Within r2SCAN+U, wolframite-type magnesium molybdate is found to have a calculated smallest direct gap of 3.05 eV. Measurements on MgMoO4 (C2/m) find a band gap of 4.97 eV (single crystal, optical absorption edge).

Within r²SCAN, KNaPO3F [P2_1/m] is found to have a calculated smallest direct gap of 5.06 eV.

antimony trioxide (Sb2O3) [P2_1] was studied in HSE06, where its calculated smallest direct gap equals 3.91 eV. When Sb2O3 (orthorhombic, Pccn) is measured, the optical gap is 3.3 eV.

Within r²SCAN, CaFe2O2S2 [P21/c] is found to have a calculated smallest direct gap of 1.65 eV.

Within HSE06, PdAsP [C2] is found to have a calculated smallest direct gap of 1.17 eV.

HoCuSnCl6 [R3] was studied in r2SCANh (remark: 4f levels left out), where its calculated smallest direct gap equals 3.61 eV.

Ruddlesden–Popper Sr3Ti2O7 [I4/mmm] was studied in GGA-PBE, where its calculated smallest direct gap equals 2.19 eV.

Cu2MgGeSe4 [I-4] was studied in HSE06, where its calculated smallest direct gap equals 1.30 eV.